DFT (r2SCAN) gives Cr$_2$Ni$_6$Ru [C2/m, monoclinic] a largest spin moment within a sphere of 2.52 μB.
DFT (PBEsol) predicts that lacunar spinel AlMo$_4$S$_8$ [F-43m, cubic] has a density of 4.91 g/cm³, an energy above competing phases of 23 meV/atom and a states at Fermi level of 0.76 per eV per atom.
HSE06 + spin-orbit coupling predicts that holes in Li2HfO3 [C2/c] has a Seebeck coefficient at 900 K (doping 1e+18 per cm³) of 835 μV/K, a Seebeck coefficient at 900 K (doping 1e+19 per cm³) of 636 μV/K, a Seebeck coefficient at 900 K (doping 1e+20 per cm³) of 440 μV/K and a Seebeck coefficient at 900 K (doping 1e+21 per cm³) of 253 μV/K.
DFT (r2SCAN) predicts that MgHfN2 [I41/amd] has a volume of 11.2 Å³ per atom.
In the lab, AgGaSe2 (I-42d) shows a thermal conductivity of 1 W/(m K) (295 K). Boltzmann equation in r²SCAN+rVV10 gives chalcopyrite AgGaSe$_2$ a share of the lattice thermal conductivity that is tunnelling between modes at 300 K by the Boltzmann equation in r2SCAN of 20.00 %, a ratio of the best direction's lattice thermal conductivity to the worst's at 300 K by the Boltzmann equation in r2SCAN of 1.14, a lattice thermal conductivity in its worst direction at 300 K by the Boltzmann equation in r2SCAN of 0.61 W/(m K), a mean width of the phonons, as a share of their frequency, at 300 K by the Boltzmann equation in r2SCAN of 5.50 % and a mean lattice thermal conductivity in r2SCAN with dispersion forces at 300 K of 0.70 W/(m K).
HSE06 + spin-orbit coupling predicts that AgIn$_5$Te$_8$ [P-42m, tetragonal] has a undoped conductivity over relaxation time (a, 600 K) of 0.00047 ×10¹⁸ per Ω m s, a undoped conductivity over relaxation time (a, 900 K) of 0.020 ×10¹⁸ per Ω m s, a undoped conductivity over relaxation time (c, 600 K) of 0.00033 ×10¹⁸ per Ω m s and a undoped conductivity over relaxation time (c, 900 K) of 0.014 ×10¹⁸ per Ω m s.
DFT (r2SCAN) predicts that FeH$_3$ [Pm-3m, cubic] has a field gradient Vzz (Fe) of 1.97 ×10²¹ V/m², a field gradient's asymmetry (Fe) of 0.00, a field gradient Vzz (H) of -0.40 ×10²¹ V/m², a field gradient's asymmetry (H) of 0.03, a quadrupole coupling size (H) of 0.027 MHz and a highest NQR line (H) of 0.021 MHz.
DFT (r2SCAN) predicts that Ni$_{14}$Si$_3$Zr$_2$ [R-3m, rhombohedral] has a volume of 11.7 Å³ per atom.
hybrid DFT (HSE06) gives interstitial B (B$_\text{i}$) in a-Al$_{50}$N$_{50}$ (averaged over sites) (remark: this method failed its lab check in oxides; a learned potential made the glass) a transition level above valence band (+3/+2) of 2.09 eV, a transition level below conduction band (+3/+2) of 1.42 eV, a transition level above valence band (+2/+1) of 1.72 eV, a transition level below conduction band (+2/+1) of 1.79 eV, a transition level above valence band (+3/+1) of 1.91 eV and a transition level below conduction band (+3/+1) of 1.61 eV.
DFT (r2SCAN) gives NbAl [Fd-3m] (on the lattice of WAl) a lowest optical phonon at the zone centre (negative if imaginary) of 233.9 cm⁻¹.
DFT (r2SCAN) predicts that F$_4$MgSr [Cmcm, orthorhombic] (remark: has imaginary modes; without LO-TO splitting) has a highest zone-center phonon of 610 cm⁻¹.
DFT (r2SCAN) predicts that La6Mg5Al [Cmmm] has a plasma frequency of 2.37 eV, a rms Fermi velocity of 2.54 ×10⁵ m/s, a resistivity times mean free path of 24.7 ×10⁻¹⁶ Ω m², a lowest plasma frequency of 1.99 eV, a highest plasma frequency of 2.82 eV and a resistivity times mean free path along best axis of 20.3 ×10⁻¹⁶ Ω m².